Crystal	Symmetry	System	Functional	Remark	Result	experiment
RuLa2I2	No. 164	-	r²SCAN+rVV10	-	V/N 34.5 Å³/atom	-
Ag2PtCl6	Fm-3m	-	DFT-PBEsol	-	lowest q = 0 optical phonon frequency ν_opt (minus sign if imaginary) -136.1 cm^-1; double refraction (ne − no) 0.000	-
ThOS	No. 129	-	DFT-r2SCAN	-	total magnetic moment per atom 0.00 μ_B/atom	-
Ge3Si3N8	No. 5	-1% biaxial strain in the (010) plane	DFT-PBE	doubtful	hole conductivity effective mass (directional harmonic mean) 1.401 m₀	-
OsMgB4	No. 65	-	DFT (LDA)	-	TDDFT reflectance at 58.4 nm 26.7 %; TDDFT reflectance at 30.4 nm 0.87 %; 1/α at 58.4 nm (TDDFT) 9.4 nm; 1/α at 30.4 nm (TDDFT) 37.4 nm	-
Al4InP5	No. 160	(11-20) face, 5.9 Å film	DFT-PBEsol	-	surface electron affinity χ 5.12 eV	-
Cr2O3F	P21	-	r²SCAN+U	-	largest atomic magnetic moment 2.15 μB; magnetization 0.98 T; magnitude of the spin polarisation P at the Fermi energy 100 %; FM stabilisation energy against the most favourable competing order 48 meV per magnetic atom	-
B1 SrS	-	-	DFT-PBEsol	-	hole conductivity effective mass (directional harmonic mean) 0.498 m₀; Hill shear modulus 34.59 GPa; Hill-averaged Young's modulus 85.28 GPa; stiffness matrix element C11 122.9 GPa; stiffness matrix element C12 18.35 GPa	-
AuCu3I4	No. 215	-	r²SCAN+D4	-	minimum splitting between the top two valence bands near the VBM 0.00 eV; effective hole mass mh* along the direction of smallest mass 0.82 m₀; hole effective mass in the heaviest direction 0.82 m₀; separation ΔE between the top valence band and the next lower band at the hole band edge 0.00 eV; largest effective mass of either carrier type along any direction 0.82 m₀; DOS effective mass (electron or hole, whichever is larger) 2.25 m₀	-
NaLaO2	P4/nmm	-	DFT-r2SCAN	-	total magnetic moment per atom 0.00 μ_B/atom	-
epsilon-TaN	No. 189	-	DFT-PBEsol	-	unit cell dimension a 5.181 Å; unit-cell edge length c 2.894 Å; density 14.44 g/cm³; mean NN distance 2.076 Å; shortest bond length from N to its first coordination sphere 2.037 Å; longest center-to-vertex distance in the N coordination polyhedron 2.153 Å	a = 5.191, c = 2.906 Å (ε, hexagonal), density = 14.1 g/cm³ (hexagonal, directly measured, not X-ray density)
PtBr2	No. 58	-	DFT-HSE06	-	calculated smallest direct gap 2.53 eV	-
Si2GeSn	Pmm2	+2.25% biaxial strain in the (001) plane	DFT-r2SCAN	-	lowest q = 0 optical phonon frequency ν_opt (minus sign if imaginary) 89.17 cm^-1	-
Bi2O2Se	No. 139	-	DFT-r2SCAN	-	V/N 18.6 Å³/atom	volume = 18.49 Å³/atom (diffraction)
TiGe3C4	No. 156	-	WC	-	calculated smallest valence-to-conduction band gap at the same k-point 1.466 eV	-
Y2Se2S	No. 71	-	r²SCAN+rVV10, with polar phonons by Feynman's polaron	-	electron large-polaron effective mass 0.552 m₀; m_pol* (large hole polaron) 0.572 m₀	-
AlAgS2	No. 156	-	r²SCAN+rVV10	-	density 4.56 g/cm³; energy relative to competing phases 53 meV per atom; atomization energy per atom 4.11 eV atom⁻¹	AlAgS2 (chalcopyrite, I-42d): density = 3.94 g/cm³
Th3Be2Si3H	P-62m	pair: Be Si	PET-MAD, in a cluster expansion on structures that the potential relaxed and DFT didn't	or higher	order–disorder transition temperature from an MLIP-based cluster expansion 4000 K; complete disordering temperature (MLIP-based cluster expansion) 4000 K	-
langbeinite-type W3Mg2Rb2O12	-	-	DFT-HSE06	-	calculated energy gap 6.05 eV	-
hcp Cd	-	-	DFT-r2SCAN	-	V/N 21.8 Å³/atom	volume = 21.59 Å³/atom (diffraction)
aluminum-doped 4H-SiC with a doping concentration of 10^18.9 cm⁻³, annealed at 1200 °C after growth at 2000 °C, an anion share of 1 and a hydrogen pressure of 10^−1 bar	-	-	VASP (PBEsol with hybrid band edges)	hydrogen from H2 or its compound with the anion, whichever gives it the lower chemical potential	log10 p (cm^-3) 16.56; acceptor binding energy 0.354 eV; log10 of the compensating charge density in cm⁻³ 15.14; log10 of the solubility limit in cm⁻³ 20.11; supersaturation Δμ -0.937 eV	-
IrScCaO6	No. 4	-	r²SCAN+rVV10	-	density 5.43 g/cm³; energy relative to competing phases 108 meV per atom; atomization energy per atom 5.57 eV atom⁻¹; total DOS at the Fermi energy 0.40 per eV per atom	-
VTbBa2O6	No. 225	-	DFT-HSE06	4f levels left out	calculated smallest direct gap 2.89 eV	-
Y5Fe2O12	C2/m	-	PBE+U	-	density 5.12 g/cm³	-